Measured properties

KBH4 (low-temperature tetragonal, P42/nmc, 12 atoms per cell, below 197 K) by measurement -> cell volume 144.2 Å³, or 12.01 Å³ per atom
K2SiF6 (hieratite, Fm-3m, 36 atoms per cell, X-ray powder diffraction) by measurement -> cell volume 548.1 Å³, or 15.23 Å³ per atom
Cr2AlC (Cr2AlC type, P63/mmc, 8 atoms per cell) by measurement -> cell volume 91.03 Å³, or 11.38 Å³ per atom
YPd2Sn (Fm-3m, Z = 4, powder X-ray diffraction) by measurement -> cell volume 303.3 Å³, or 18.96 Å³ per atom